When BaNbO2N (P4mm) is calculated with a learned potential, harmonic, on a structure that the potential relaxed and DFT didn't, the ω_upper/ω_lower of the lowest phonon gap (MLIP, 1 if none) is 1.07, the zero-point vibrational energy (ZPVE) from a machine-learning interatomic potential is 60.7 meV/atom and the vibrational contribution to the entropy at T = 298 K (ML potential) is 111.5 J/(mol K).
We ran r2SCAN+rVV10, quasi-harmonic to first order, at constant pressure on La4Gd2Pb2C (I4/mmm) and found that its heat capacity at constant pressure at 300 K (r2SCAN) is 223.2 J/(mol K).
We ran PBEsol on CdZnS2 (P3m1) and found that its lowest Γ-point phonon frequency excluding acoustic modes (imaginary reported as negative) is 56.53 cm⁻¹, its mean linear thermal expansivity at 300 K is 5.153 ×10⁻⁶ K⁻¹, its CTE perpendicular to c at 300 K is 6.285 ×10⁻⁶ K⁻¹, its linear expansion coefficient α∥c at 300 K is 2.889 ×10⁻⁶ K⁻¹, its average Grüneisen parameter at 300 K is 0.597 and its isobaric heat capacity at 300 K is 91.76 J/(mol K).
When HfNbC2 (P4/mmm) is calculated with PET-OMAD-S (machine-learned potential), the mean linear thermal expansivity at 300 K is 6.401 ×10⁻⁶ K⁻¹, the average Grüneisen parameter at 300 K is 1.813, the isobaric heat capacity at 300 K is 75.72 J/(mol K) and the entropy at 298.15 K is 75.80 J/(mol K).
When NaSnP (R3m) is calculated with r2SCAN+rVV10, harmonic, the edge wavenumber ratio ν_high/ν_low for the first gap in the r2SCAN lattice vibration spectrum (1 in the absence of a gap) is 1.38, the E_ZPE (r2SCAN) is 30.3 meV/atom, the vib. entropy (298 K, r2SCAN) is 109.2 J/(mol K) and the constant-volume heat capacity at 298 K (r2SCAN, harmonic approximation) is 70.2 J/(mol K).
We ran PBEsol on Hf2ZrB6 (R-3m) and found that its mean linear thermal expansivity at 300 K is 4.675 ×10⁻⁶ K⁻¹, its average Grüneisen parameter at 300 K is 1.353, its isobaric heat capacity at 300 K is 144.72 J/(mol K) and its entropy at 298.15 K is 117.72 J/(mol K).
We ran PET-OMAD-S (machine-learned potential) on BaMg2Sb2 (C2/m) and found that its mean linear thermal expansivity at 300 K is 12.95 ×10⁻⁶ K⁻¹, its average Grüneisen parameter at 300 K is 1.150, its isobaric heat capacity at 300 K is 121.10 J/(mol K) and its entropy at 298.15 K is 199.40 J/(mol K).
When rock-salt YSe (Fm-3m) is calculated with PET-OMAD-S (machine-learned potential), the mean linear thermal expansivity at 300 K is 9.110 ×10⁻⁶ K⁻¹, the average Grüneisen parameter at 300 K is 1.222, the isobaric heat capacity at 300 K is 48.22 J/(mol K) and the entropy at 298.15 K is 73.92 J/(mol K).
As measured, PbS (Fm-3m) at ambient pressure has a Grüneisen parameter of 1.94 (298 K, from measured expansion, compressibility, heat capacity) and a heat capacity of 11.83 cal/(mol K) (298 K). As measured, PbS (cubic, Fm-3m) at ambient pressure has a standard entropy of 91 J/(mol K). As measured, PbS (rock salt, Fm-3m) at ambient pressure has a linear thermal expansion coefficient of 20.27 10⁻⁶/K. We ran PET-OMAD-S (machine-learned potential) on galena (lead sulphide) (PbS) (under 1 GPa pressure) and found that its mean linear thermal expansivity at 300 K is 19.81 ×10⁻⁶ K⁻¹, its average Grüneisen parameter at 300 K is 2.129, its isobaric heat capacity at 300 K is 50.18 J/(mol K) and its entropy at 298.15 K is 90.04 J/(mol K).
We ran a learned potential, harmonic, at constant volume, on a structure that the potential relaxed and DFT didn't on Sr2AgO2I2 (I4/mmm) (element: O) and found that its harmonic heat capacity at 298 K by a learned potential is 161.7 J/(mol K).
Experiment gives Na (Im-3m) at ambient pressure a linear thermal expansion coefficient of 70 10⁻⁶/K (273 to 323 K), a Grüneisen parameter of 1.25 (293 K, from expansion), a heat capacity of 28.3 J/(mol K) (298 K) and a standard entropy of 51.21 J/(mol K) (298 K). When bcc sodium (Na) (under 2 GPa pressure) is calculated with PET-OMAD-S (machine-learned potential), the mean linear thermal expansivity at 300 K is 32.41 ×10⁻⁶ K⁻¹, the average Grüneisen parameter at 300 K is 1.076, the isobaric heat capacity at 300 K is 25.10 J/(mol K) and the entropy at 298.15 K is 44.31 J/(mol K).
When RbSr3BiO6 (R-3c) (element: Sr) is calculated with r2SCAN, harmonic, at constant volume, the constant-volume heat capacity at 298 K (r2SCAN, harmonic approximation) is 238 J/(mol K).
When WVN2 (P-6m2) is calculated with PBEsol, the entropy at 298.15 K is 61.64 J/(mol K).
We ran PET-OMAD-S (machine-learned potential) on Co2ScSi2 (I4/mmm) and found that its lowest Γ-point phonon frequency excluding acoustic modes (imaginary reported as negative) is 196.7 cm⁻¹, its mean linear thermal expansivity at 300 K is 8.359 ×10⁻⁶ K⁻¹, its average Grüneisen parameter at 300 K is 1.532, its isobaric heat capacity at 300 K is 106.95 J/(mol K) and its entropy at 298.15 K is 109.20 J/(mol K).
Experimentally, CaCl2 (Pnnm) has a linear thermal expansion coefficient of 22.3 10⁻⁶/K (300 to 463 K) and a standard entropy of 108.4 J/(mol K) (298 K). Experimentally, CaCl2 (orthorhombic C35, Pnnm) has a heat capacity of 72.61 J/(mol K) (298 K). We ran PBEsol on CaCl2 (calcium chloride) (Fm-3m) and found that its lowest Γ-point phonon frequency excluding acoustic modes (imaginary reported as negative) is 159.4 cm⁻¹, its mean linear thermal expansivity at 300 K is 25.95 ×10⁻⁶ K⁻¹, its average Grüneisen parameter at 300 K is 2.091, its isobaric heat capacity at 300 K is 74.79 J/(mol K) and its entropy at 298.15 K is 105.93 J/(mol K).
When Ca2B6O11 (dicalcium hexaborate) (P21/c) (element: Ca) is calculated with a learned potential, harmonic, at constant volume, on a structure that the potential relaxed and DFT didn't, the harmonic heat capacity at 298 K by a learned potential is 247 J/(mol K).
When PdP4 (P21/c) is calculated with PBEsol, quasi-harmonic to first order, at constant pressure, the molar heat capacity Cp at 300 K using the PBEsol functional is 111.0 J/(mol K).
We ran PBEsol on LiMgPdSn (F-43m) and found that its lowest Γ-point phonon frequency excluding acoustic modes (imaginary reported as negative) is 129.8 cm⁻¹, its mean linear thermal expansivity at 300 K is 17.24 ×10⁻⁶ K⁻¹, its average Grüneisen parameter at 300 K is 1.875, its isobaric heat capacity at 300 K is 94.76 J/(mol K) and its entropy at 298.15 K is 128.52 J/(mol K).
When Ag (Fm-3m) is measured, the linear thermal expansion coefficient is 19.7 10⁻⁶/K, the Grüneisen parameter is 2.4 (300 K, nominal value), the heat capacity is 25.3 J/(mol K) (fcc, 298 K) and the standard entropy is 42.56 J/(mol K) (298.15 K). We ran PBEsol on Ag (elemental silver) (Fm-3m) and found that its mean linear thermal expansivity at 300 K is 16.67 ×10⁻⁶ K⁻¹, its average Grüneisen parameter at 300 K is 2.449, its isobaric heat capacity at 300 K is 25.31 J/(mol K) and its entropy at 298.15 K is 41.32 J/(mol K).
When In2AlSb2As (I-4m2) is calculated with PBEsol, the lowest Γ-point phonon frequency excluding acoustic modes (imaginary reported as negative) is 45.08 cm⁻¹, the mean linear thermal expansivity at 300 K is 4.766 ×10⁻⁶ K⁻¹, the average Grüneisen parameter at 300 K is 0.560, the isobaric heat capacity at 300 K is 142.02 J/(mol K) and the entropy at 298.15 K is 234.48 J/(mol K).
We ran PBEsol, harmonic on fergusonite yttrium niobate (YNbO4) and found that its ω_upper/ω_lower for the first phonon band gap (PBEsol, 1 if none) is 1.05, its phonon zero-point energy (ZPE) with the PBEsol functional is 67.6 meV/atom and its harmonic lattice entropy at 298 K from PBEsol phonons is 113.4 J/(mol K).
When LiCl (Fm-3m) at ambient pressure is measured, the heat capacity is 48 J/(mol K) (298.15 K, evaluated compilation) and the standard entropy is 59.33 J/(mol K) (298.15 K). When LiCl (cubic, Fm-3m) at ambient pressure is measured, the linear thermal expansion coefficient is 44.76 10⁻⁶/K (X-ray lattice constants). When LiCl (rock salt, Fm-3m) at ambient pressure is measured, the Grüneisen parameter is 1.639 (300 K). We ran PBEsol on B1 lithium chloride (LiCl) (under 5 GPa pressure) and found that its mean linear thermal expansivity at 300 K is 23.60 ×10⁻⁶ K⁻¹, its average Grüneisen parameter at 300 K is 1.572, its isobaric heat capacity at 300 K is 45.60 J/(mol K) and its entropy at 298.15 K is 49.00 J/(mol K).
When NaScS2 (R-3m) is calculated with r2SCAN, harmonic, the vib. entropy (298 K, r2SCAN) is 109.2 J/(mol K), the ω_min at cell-doubling q-points (r2SCAN, negative if imaginary) is 65 cm⁻¹, the r2SCAN maximum zone-center phonon frequency without the nonanalytic correction is 345 cm⁻¹, the mean phonon wavenumber at the r²SCAN level is 210 cm⁻¹, the E_ZPE (r2SCAN) is 39.0 meV/atom and the r2SCAN imaginary soft-mode frequency (most negative value, 0 if none) is 0 cm⁻¹.
We ran PBEsol on HfZrNi4Si4 (Cmmm) and found that its mean linear thermal expansivity at 300 K is 8.451 ×10⁻⁶ K⁻¹, its average Grüneisen parameter at 300 K is 1.739, its isobaric heat capacity at 300 K is 223.0 J/(mol K) and its entropy at 298.15 K is 252.8 J/(mol K).
When Hf6RuSn2 (P-62m) (element: Sn) is calculated with a learned potential, harmonic, at constant volume, on a structure that the potential relaxed and DFT didn't, the harmonic heat capacity at 298 K by a learned potential is 217.8 J/(mol K).
We ran PET-OMAD, quasi-harmonic to first order, at constant pressure (on a structure that the potential relaxed and DFT didn't) on K4Zn3Ga2Sb3 (P-6m2) and found that its molar heat capacity Cp at 300 K using a machine-learning force field is 301 J/(mol K).
When BaGaH5 (F-43m) is calculated with a learned potential, harmonic, on a structure that the potential relaxed and DFT didn't, the ω_upper/ω_lower of the lowest phonon gap (MLIP, 1 if none) is 1.26, the zero-point vibrational energy (ZPVE) from a machine-learning interatomic potential is 137.1 meV/atom and the vibrational contribution to the entropy at T = 298 K (ML potential) is 109.2 J/(mol K).
We ran r2SCAN, harmonic on BeSiAsP (Cc) and found that its edge wavenumber ratio ν_high/ν_low for the first gap in the r2SCAN lattice vibration spectrum (1 in the absence of a gap) is 1.19, its E_ZPE (r2SCAN) is 63.6 meV/atom and its vib. entropy (298 K, r2SCAN) is 76.8 J/(mol K).
We ran PBEsol, quasi-harmonic to first order, at constant pressure on LaRuPO (P4/nmm) and found that its molar heat capacity Cp at 300 K using the PBEsol functional is 87.6 J/(mol K).
Experimentally, ScAl3 (Pm-3m) has a linear thermal expansion coefficient of 16 10⁻⁶/K (polycrystal, 298 to 1173 K, push-rod dilatometry). When L12 scandium trialuminide (ScAl3) is calculated with PBEsol, the lowest Γ-point phonon frequency excluding acoustic modes (imaginary reported as negative) is 241.0 cm⁻¹, the mean linear thermal expansivity at 300 K is 12.49 ×10⁻⁶ K⁻¹, the average Grüneisen parameter at 300 K is 1.564, the isobaric heat capacity at 300 K is 91.12 J/(mol K) and the entropy at 298.15 K is 93.56 J/(mol K).
When KPd2Br5 (Fdd2) is calculated with a learned potential, harmonic, on a structure that the potential relaxed and DFT didn't, the ω_upper/ω_lower of the lowest phonon gap (MLIP, 1 if none) is 1.08, the zero-point vibrational energy (ZPVE) from a machine-learning interatomic potential is 23.7 meV/atom and the vibrational contribution to the entropy at T = 298 K (ML potential) is 344.0 J/(mol K).
We ran PBEsol, harmonic, at constant volume on CsYMgTe3 (Cmcm) (element: Cs) and found that its harmonic Cv(298 K) from PBEsol is 144.6 J/(mol K).